DFT results

With AM05, we obtain for Co4Fe3Sn (P4/mmm, no. 123) a N(E) within ~0.2 eV of E_F of 1.004 states/eV per atom, an electron spin polarization in an energy window around E_F of -62.46 % and a highest spin magnetic moment among all atomic sites of 2.754 Bohr magnetons.
In experiments on undoped In2S3 (I41/amd), the band gap is 2.12 eV (powder, optical characterisation). Calculations on Co_In in corundum-type In2S3 (1-in-12 replacement) with r2SCANh yield a theoretical max. energy gap near E_F of 1.841 eV and a theoretical E_LUMO − E_HOMO of 1.841 eV.
Calculations on HLiSe (Ama2, no. 40) with PBE0 (remark: without LO-TO splitting) yield a maximum zone-center phonon frequency (no LO-TO splitting) of 2403 cm⁻¹.
Calculations on AlAuYb (Pnma, no. 62) with r2SCAN (remark: metallic, and in good metals electrons carry most of the heat) yield a Pugh's ratio B/G of 2.49, a longitudinal elastic wave velocity (v_l) of 3.52 km/s, a transverse acoustic velocity of 1.80 km/s, a mean sound velocity v_m of 2.02 km/s, a Debye temp. of 219 K and a theoretical minimum κ_L of 0.53 W/m·K.
Calculations on AgCu2F6 (P21/c) with r2SCAN yield a convex hull distance ΔE_hull of 15 meV/atom, an atomisation energy per atom of 3.43 eV atom⁻¹ and a density ρ of 5.11 g/cm3.
Calculations on the ordered W0.25Mo0.75 (111) surface (Fm-3m, no. 225) (terminated by half a plane of Mo, with Mo and W beneath) with r2SCAN yield a change in distance of the outermost Mo atoms from the slab midplane on relaxation of -0.33 angstrom.
With r2SCAN, we obtain for Co4PdTa (F-43m, no. 216) a position of the reflectivity dip of 550 nm and a reflectivity at the dip of 52 %.
With r2SCAN, we obtain for MnPd3Ga2 (P2/m) a 4p orbital population per Ga atom (occupied states) of 2.3 and a normalized first moment of the occupied Ga 4p projected density of states about E_F of -4.07 eV.
Calculations on Co2Cs2PdSe4 (Fmmm, no. 69) with r2SCAN+rVV10 shifted to the HSE06 gap yield a theoretical blueshift of the absorption onset from the bandgap of 0.16 eV, a photon energy hν at the 10 per micron onset of direct absorption of 2.15 eV, an α at 589 nm (direct transitions only) of 6.3 per μm and an ideal solar cell efficiency η (thickness L = 0.5 μm, direct absorption) of 20.5 %.
Calculations on Ir2MgY3 (P4/mmm, no. 123) with r2SCAN yield a stiffness matrix element C11 of 117 GPa, a stiffness matrix element C12 of 93.4 GPa, a stiffness matrix element C13 of 57.2 GPa, a stiffness matrix element C33 of 72.8 GPa, a stiffness matrix element C44 of 46.4 GPa and a stiffness matrix element C66 of 38.0 GPa.
Calculations on MgCu2-type SrAl2 (Fd-3m) with r2SCAN (remark: without LO-TO splitting) yield a maximum zone-center phonon frequency (no LO-TO splitting) of 289 cm⁻¹.
With LDA, we obtain for CaO (uniaxially strained by +1.6% along [110]) a strain energy per atom of 2.102 meV/atom and an applied uniaxial stress (σ > 0 for tension) of 3.214 GPa.